Simulation summary

r2SCAN+rVV10 run on NiTe₆V₂ (C2/m, monoclinic) finished: elastic tensor component C11 = 40.6 GPa, elastic tensor component C12 = 16.5 GPa, elastic tensor component C13 = 22.0 GPa, elastic tensor component C22 = 89.1 GPa, elastic tensor component C23 = 25.3 GPa, elastic tensor component C33 = 84.5 GPa
r2SCAN run on Y3Sc (P63/mmc) finished: slope of ln(magnetic moment) vs. ln(volume) = 0.36, bulk modulus under hydrostatic loading = 43.6 GPa
r2SCAN run on CoDySi₂ (Cmcm, orthorhombic) finished: maximum ρλ over the transport axes = 34.4 ×10⁻¹⁶ Ω m²
r2SCAN+U run on Ba₅O₁₄V₅ (C2, monoclinic) finished: m_h at 4° to [100] = 1.4 m₀, m_h* along b = 3.6 m₀, valence-band hole effective mass at an angle of 4° to the reciprocal axis c* = 27 m₀
r2SCAN+rVV10 run on C7H6Cl2N2S (P-1) finished: B/G ratio = 1.90, longitudinal sound velocity = 3.68 km s⁻¹, transverse speed of sound = 2.04 km s⁻¹, average sound velocity = 2.28 km s⁻¹, Debye temperature T_D = 297 K, minimum lattice thermal conductivity = 0.83 W/m·K
r2SCANh run on magnesium gallate (MgGa₂O₄) (P2₁/c, monoclinic) (remark: without LO-TO splitting) finished: top zone-centre optical mode = 772 cm⁻¹; vs experiment: MgGa2O4 (alloy, Fd-3m): highest zone-centre phonon = 752.2 cm⁻¹ (Raman)
r2SCAN with spin–orbit coupling run on ErAlGe (Cmcm) (remark: The undoped crystal's own electrons and holes change the coefficient by 10 μV/K or more up to 10²¹ per cm³ at 300 K, up to 10²¹ at 600 K and up to 10²¹ at 900 K, and the second set's often at heavier doping and lower temperature too. Those values hang on the overlap, and on giving electrons and holes the same relaxation time. r2SCAN can close a real gap) finished: intrinsic conductivity normalised by the relaxation time τ at 300 K = 360 ×10¹⁸ per Ω m s, intrinsic conductivity normalised by the relaxation time τ at 600 K = 360 ×10¹⁸ per Ω m s, intrinsic conductivity normalised by the relaxation time τ at 900 K = 360 ×10¹⁸ per Ω m s
r2SCAN run on B₂Cs₂LiNdO₆ (Pbcm, orthorhombic), T = 300 K finished: force from third-order IFCs as % of that from second-order IFCs at classical thermal displacements = 16
r2SCAN0 run on Li₂SSc₂Se₄Zn (Cm, monoclinic) finished: calculated band gap = 4.31 eV
r2SCAN+rVV10 run on C₂₆H₂₆S₂ (P1̄, triclinic) finished: calculated smallest valence-to-conduction band separation at the same k-point = 2.54 eV
HSE06 run on praseodymium oxyiodide (PrOI) (P4/nmm, tetragonal) finished: high-frequency dielectric constant = 4.38, refractive index (RI) = 2.09, n_max − n_min = 0.143, R (below E_g) = 0.125, α_el = 9.81 Å³ per formula unit
r2SCAN run on LaMg₄Zn₈ (I4/mmm, tetragonal) finished: Bader volume averaged over La sites = 23.8 Å³, Bader volume averaged over Mg sites = 7.1 Å³, Bader volume averaged over Zn sites = 21.2 Å³